First-principles data

1. Ca4MnF10 (R-3m), (01-15) surface, ending in 5 F over Ca4Mn, from the bulk band edges: r²SCAN+U conduction band minimum below the vacuum level 1.26 eV
2. trigonal Ga<sub>3</sub>BN<sub>3</sub>P (P3m1), neutral V<sub>Ga</sub> defect (site 1 of 3), supercell of 32 atoms: r²SCAN+SOC (remark: doubtful: the moment doesn't fit the electron count, so bands are partly filled on this k-mesh) total spin moment m<sub>s</sub> of the cell 1.999 Bohr magnetons, largest on-site spin moment 0.471 Bohr magnetons, largest orbital moment magnitude on any atom 0.000 Bohr magnetons
3. triclinic FeSi<sub>4</sub>As<sub>4</sub> (P1): r²SCAN powder SHG coefficient 20.7 pm/V, max. d<sub>SHG</sub> (all polarizations parallel) 32.5 pm/V, Miller's ratio 0.006 pm/V
4. hexagonal HgScAu<sub>2</sub>Si<sub>2</sub> (P-6m2), +3% (0001) biaxial strain: HSE V/N 18.8 Å^3/atom
5. monoclinic NaICl<sub>2</sub> (C2/c), +2% (001) biaxial strain: HSE distance from Na to its farthest first-shell neighbor 3.050 Å, ε<sub>zz</sub> (z normal to the (001) plane) -1.544 %
6. rhombohedral Pb<sub>3</sub>Nb<sub>2</sub>O<sub>8</sub> (R-3m): GGA-PBEsol hole effective mass m<sub>h</sub>* harmonically averaged over directions 0.870 m0
7. tetragonal Mn<sub>2</sub>Fe<sub>5</sub>Co (I4/mmm), Ni<sub>Co</sub> defect, 1 out of 4: r²SCAN substitutional energy 0.12 eV
8. orthorhombic CaMgAuIn(110) slab (Cmc2<sub>1</sub>), 8.2-Å-thick slab: TM work function Φ 3.95 eV
9. rock-salt MgS (Fm-3m): G₀W₀@r²SCAN theoretical minimum direct band gap (G0W0+SOC) 5.72 eV, lowest direct bandgap relative to the fundamental bandgap (one-shot GW with spin-orbit interaction) 0.94 eV
10. triclinic C<sub>16</sub>H<sub>22</sub>N<sub>2</sub>O<sub>20</sub>P<sub>4</sub>Zn<sub>3</sub> (P-1): r²SCAN+rVV10 convex hull distance ΔE<sub>hull</sub> 178 meV atom⁻¹, cohesive energy of the solid 4.80 eV per atom, crystal density 2.27 g/cm^3
11. triclinic MgCrP<sub>2</sub>O<sub>7</sub> (P-1): r²SCAN+U onset of opposite-spin states below the top of the valence band 2.33 eV, opposite-spin conduction band edge above the CBM 1.25 eV
12. tetragonal TaSbRh<sub>6</sub> (P4/mmm), -3.6% strain applied along the [110] axis: MACE-MPA-0 (machine-learned potential) V/N 14.8 Å^3/atom
13. orthorhombic BaHgSe<sub>2</sub> (Pmc2<sub>1</sub>): GGA-PBE lattice parameter along the a axis 4.434 Å, lattice constant b 15.140 Å, c 7.717 Å [measured: a = 4.358, b = 14.881, c = 7.59 Å (153 K, diffraction, on the paper's own axes)]
14. Fm-3m NaCl(100) on Fm-3m Li2S(110), fit 2: r²SCAN+rVV10 with HSE06 band edges VBO (NaCl relative to Li<sub>2</sub>S) -2.46 eV, CBO (NaCl relative to Li<sub>2</sub>S) -0.0996 eV
15. triclinic Fe<sub>2</sub>ScSnO<sub>6</sub> (P1): HSE theoretical E<sub>g</sub>^dir 2.98 eV, theoretical E<sub>g</sub> (with SOC) 1.73 eV
16. amorphous Ge<sub>32</sub>As<sub>29</sub>Se<sub>39</sub>: r²SCAN+rVV10 (remark: a learned potential made the glass; this method failed its lab check; its conductivities tend to be low) Allen-Feldman thermal conductivity at 300 K 0.186 W/mK, D<sub>th</sub> at 300 K 0.128 mm²/s